First-principles data

At the r²SCAN with HSE06 band edges level, S vacancy in Ag2Ga2TeS3 in C2 (site 4c at 0.25 0.71 0.7, in the growth that favours it most) (remark: further charges may be stable) shows a formation energy with Fermi level at valence band top (charge +2) of 0.14 eV, a formation energy with Fermi level at valence band top (charge 0) of 1.45 eV, a formation energy with Fermi level at valence band top (charge -1) of 2.94 eV and a formation energy with Fermi level at valence band top (charge -2) of 4.84 eV.

At the r²SCAN+rVV10 with HSE06 band edges level, a selenium-for-iodine substitution (Se<sub>I</sub>) in BiI<sub>3</sub> in P-31m, no. 162 (in equilibrium with the phases into which the crystal would decompose) shows a formation energy with Fermi level at valence band top (charge +1) of 0.63 eV, a formation energy with Fermi level at valence band top (charge 0) of 1.15 eV and a formation energy with Fermi level at valence band top (charge -1) of 2.26 eV.

According to r²SCAN+D3(BJ), HgZnSTe in P2, no. 3 has a lattice constant a of 7.257 Å, a lattice constant b of 4.209 Å, a lattice constant c of 9.554 Å and a β of the conventional cell of 91.62 °.

According to DFT (r2SCAN), CsCl-type LuAu has an absorption of a small sphere in water (400 to 700 nm) of 34 μm²/μm³ and an absorption of a small sphere in water (700 to 1350 nm) of 3.4 μm²/μm³.

According to hybrid DFT (HSE06), Sr<sub>2</sub>GaVO<sub>6</sub> in Fm-3m, no. 225 has a calculated least direct gap of 2.90 eV and a calculated band gap with spin-orbit coupling of 2.81 eV.

According to DFT (r2SCAN), Sr<sub>3</sub>Ta<sub>2</sub>TiO<sub>9</sub> in P-3m1, no. 164 has an energy of formation of -3.28 eV/atom.

According to DFT (r2SCAN), TiW<sub>2</sub>B<sub>6</sub>(10-17) in R-3m, no. 166 has a surface energy of 2.56 J/m2.

According to r²SCAN+rVV10 with HSE06 band edges, the orthorhombic SrZrO<sub>3</sub>(010)/BaSnO<sub>3</sub>(100) heterojunction has a valence offset (film less substrate) of 0.0641 eV and a conduction offset (film less substrate) of 2.78 eV.

At the DFT (r2SCAN) level, MnFe<sub>4</sub>Al<sub>3</sub> in P4/mmm, no. 123 (-2% uniaxial strain along [001]) (remark: doubtful: it relaxed to a cell whose proportions differ from the given one's by over 8%) shows a net moment of 1.50 μB/atom.

At the r²SCAN+rVV10 level, the (010) surface of Sc3GeS2 in Immm shows a surface energy of 0.92 J/m2.

According to DFT (r2SCAN), V<sub>6</sub>Ge<sub>5</sub> in Ibam, no. 72 has a mean Bader charge (V) of 0.87 e and a mean Bader charge (Ge) of -1.04 e.

At the SevenNet-l3i5+D3(BJ) (machine-learned potential) level, a chromium-for-antimony substitution (Cr<sub>Sb</sub>) in rhombohedral Sb<sub>2</sub>Te<sub>3</sub> in R-3m, no. 166 (1 in 14) shows a substitution energy of -0.21 eV.

According to DFT (r2SCAN), YMg<sub>5</sub>Ir in Cmcm, no. 63 has a volume of 21.7 Å³/atom.

According to DFT (r2SCAN), Mg<sub>2</sub>AlSbO<sub>6</sub> in R3, no. 146 has a hole mass (in the ab plane) of 4.0 m_e and a hole mass (along c) of 3.0 m_e.

According to r²SCAN+rVV10, Na<sub>2</sub>SiS<sub>3</sub> in Cmc2<sub>1</sub>, no. 36 has a volume of 23.5 Å³/atom.

Experiment gives CsI (Pm-3m) a volume of 47.62 Å³/atom (diffraction). According to r²SCAN+rVV10, CsI in Fm-3m has a volume of 56.5 Å³/atom.